Simulation summary

- AlB2-type zirconium diboride (P6/mmm): PET-OMat-S (machine-learned potential) atomic volume 10.3 Å^3/atom [experiment: volume 10.18 Å³/atom (diffraction)]
- 2H-lead iodide: r2SCAN+rVV10 atomic volume 42.4 Å^3/atom [experiment: volume 41.79 Å³/atom (diffraction)]
- rock-salt CaO (Fm-3m), at 4 GPa: rigid-ion Morse (force field) atomic volume 13.2 Å^3/atom [experiment: CaO (Fm-3m) at ambient pressure: volume 13.91 Å³/atom (diffraction)]
- InTlF2 (C2/c): r2SCAN+rVV10 atomic volume 19.7 Å^3/atom
- BiNaRb2Cl6 (P4/mmm): DFT-PBE atomic volume 34.1 Å^3/atom
- RuTaP (P-62m): DFT-r2SCAN atomic volume 14.1 Å^3/atom
- zinc-blende boron phosphide, -1% [111] uniaxial strain: SevenNet-l3i5+D3(BJ) (machine-learned potential) atomic volume 11.3 Å^3/atom [experiment: unstrained BP (F-43m): volume 11.68 Å³/atom (diffraction)]
- B2 CoAl (Pm-3m): AM05 atomic volume 11.2 Å^3/atom
- AuLiGe (F-43m): DFT-r2SCAN atomic volume 18.1 Å^3/atom
- Zr3MoC4 (R-3m): DFT-r2SCAN atomic volume 12.3 Å^3/atom
- Be (P63/mmc), at 5 GPa: DFT-PBEsol atomic volume 7.5 Å^3/atom [experiment: Be (P63/mmc) at ambient pressure: volume 8.11 Å³/atom (diffraction)]
- K2C3O7 (P21): DFT-r2SCAN atomic volume 15.0 Å^3/atom
- Al5Cu (P2/m): MACE-MPA-0 (machine-learned potential) atomic volume 15.5 Å^3/atom
- Zr2Ni (I4/mcm): PET-OMAD-S (machine-learned potential) atomic volume 17.7 Å^3/atom [experiment: volume 18.32 Å³/atom (diffraction)]
- ordered ZnSe0.5Te0.5 (P-4m2): DFT-PBEsol atomic volume 25.1 Å^3/atom
- MoTa (P4/nmm), SL with (m, n) = (2, 2): DFT-PBE atomic volume 16.9 Å^3/atom
- AuLaAs2 (P21/m): DFT-r2SCAN atomic volume 22.8 Å^3/atom
- ZnSrOSe (P63mc): r2SCANh atomic volume 20.6 Å^3/atom
- chromium(II) chloride (P21/c): r2SCAN+rVV10 atomic volume 22.1 Å^3/atom [experiment: CrCl2 (Pnnm): volume 22.88 Å³/atom (diffraction)]
- TiTaC2 (R-3m): DFT-PBE atomic volume 10.7 Å^3/atom
- YAB (YAB): DFT-r2SCAN atomic volume 9.0 Å^3/atom [experiment: volume 9.02 Å³/atom (diffraction)]
- beta-silicon carbide: CHGNet 0.3.0 (machine-learned potential) atomic volume 10.5 Å^3/atom [experiment: volume 10.35 Å³/atom (diffraction)]
- LiNbO3-type manganese metastannate: r2SCAN+U atomic volume 11.8 Å^3/atom [experiment: MnSnO3 (R-3): volume 12.02 Å³/atom (diffraction)]
- B2 ruthenium monosilicide: vdW-DF-cx atomic volume 12.4 Å^3/atom